Computed values

crystal; space group; case; method; remark; result; experiment
N2H7VO5P; No. 4; -; r2SCAN+U+rVV10; -; "N–H nearest-neighbor distance 1.02 angstrom; P–O nearest-neighbor distance 1.52 angstrom; V–O nearest-neighbor distance 1.60 angstrom"; -
Fe3Cr2VP6O24; No. 1; -; r2SCAN+U; -; net magnetization 0.083 T; -
ZrCoGe; Pnma; -; r²SCAN; -; "G-modulus 84 GPa; E 211 GPa"; -
NiBi3Te; P21/m; -; r2SCAN+rVV10; -; "reflectance at 450 nm 57 %; reflectance at 550 nm 57 %; reflectance at 633 nm 54 %; reflectance at 650 nm 54 %"; -
laurionite-type PbOHI; -; V_H defect, assuming phase equilibrium with the bulk decomposition products; r2SCAN with HSE06 band edges; further charges may be stable; charge-state -1 formation energy (EF at the VB maximum) 2.23 eV; -
ZnPo; P63mc; +1% biaxial strain in the (0001) plane; r2SCAN0; -; V/N 31.7 A^3/atom; unstrained ZnPo (F-43m): volume = 31.39 Å³/atom (diffraction)
pyrite-type MgSe2; No. 205; Br_Se defect; r2SCAN with HSE06 band edges; -; emission linewidth at room temperature for hole capture by the -1 charge state 0.36 eV; -
TiAsO4F; No. 15; -; r²SCAN; -; "position of the strongest infrared absorption band 796 cm-1; absolute infrared intensity of the most intense band 1694 km/mol; infrared intensity sum 9429 km/mol; highest polar LO phonon frequency 990 cm-1"; -
ScMo2B6; P6/mmm; -; PBEsol; -; bulk modulus B0 281 GPa; -
Al3Li4Si3O12Cl; No. 218; -; r²SCAN; -; "second-order elastic constant C11 92.7 GPa; second-order elastic constant C12 41.4 GPa; second-order elastic constant C44 46.2 GPa"; -
MgGeAs2; No. 33; -; r²SCAN; -; magnetization M 0.00 μB per atom; -
RhLiRb2F6; No. 225; -; rSCAN; -; E_f -2.62 eV atom⁻¹; -
Hf2YF11; No. 72; -; r²SCAN; -; "energy above hull (E_hull) 7 meV/atom; cohesive energy of the solid 6.08 eV atom⁻¹; mass density 5.41 g/cm³; SOC-corrected formation energy -4.184 eV atom⁻¹"; -
Pt3Co2Ti4; No. 164; -; r²SCAN; -; calculated band gap in the presence of spin-orbit coupling 0.00 eV; -
BaYSe2; R3m; -; r2SCAN+rVV10; -; "daylight transmission at 10 nm thickness 86 %; width of the energy range where the principal components of Re ε differ in sign 0.15 eV; mean imaginary part of the interband dielectric function from 800 to 2500 nm 8.2"; -
Ba3Ir2Zn; P21/c; -; r²SCAN; -; calculated energy band gap 0.00 eV; -
Ba2SbI; No. 166; -; r2SCAN+rVV10; -; "B/G 1.74; speed of longitudinal sound waves 2.95 km/s; shear wave velocity 1.68 km/s; average elastic wave velocity vm 1.87 km/s; Debye temperature 156 K; κph,min 0.28 W/m·K"; -
Ga2CoTeO6; No. 15; -; r2SCAN+U shifted to the HSE06 gap; -; "direct-transition absorption onset at α = 1 × 10⁴ cm⁻¹ 4.19 eV; calculated energy difference ΔE (absorption onset minus band gap) 0.15 eV; direct-transition absorption onset at α = 10 × 10⁴ cm⁻¹ 4.28 eV; direct optical absorption coefficient α at λ = 589 nm 0.00 per μm; ideal solar cell efficiency η (thickness L = 0.5 μm, direct absorption) 0.0 %"; -
Sr4Ta2O9; P63/m; -; r²SCAN; -; "mn* parallel to the (001) plane 1.1 mₑ; electron effective mass along c 2.0 mₑ"; -
ZnMg4Se5; No. 160; -; HSE06; -; calculated smallest direct gap 3.02 eV; -
bixbyite In2O3; No. 206; C_O–W_In complex; PBE0; "C_O–W_In(+7) has rearranged away from the named sites; the host may rearrange around C_O–W_In(+7); C_O–W_In(+7) may not be converged; C_O–W_In(+6) has rearranged away from the named sites; the host may rearrange around C_O–W_In(+6); C_O–W_In(+6) may not be converged; a level of C_O–W_In may be missing"; (7+/6+) charge transition level above the VBM 1.47 eV; -
Sm2Si2O7; P-1; -; r2SCAN shifted to the HSE06 gap; -; "zero-frequency electronic refractive index 1.74; optical permittivity ε_opt 3.02; real refractive index (589 nm) 1.76; birefringence Δn at long wavelengths 0.016; birefringence at a wavelength of 589 nm 0.017; Abbe number 61"; Sm2Si2O7 (phase not stated): refractive index = 1.775 (at 589 nm, greatest principal value)
Sc3VO6; R-3; -; HSE06; -; calculated energy band gap 2.93 eV; -
ZnHgSe2; No. 156; Cd_Zn defect (site 4 of 4), 1 of 12 replaced; r²SCAN; -; "lattice parameter a 4.182 angstrom; c 27.71 angstrom; ⟨dNN⟩ (dopant site, 4-fold coordination) 2.660 angstrom; ΔV_atom/V_atom 0.963 %"; -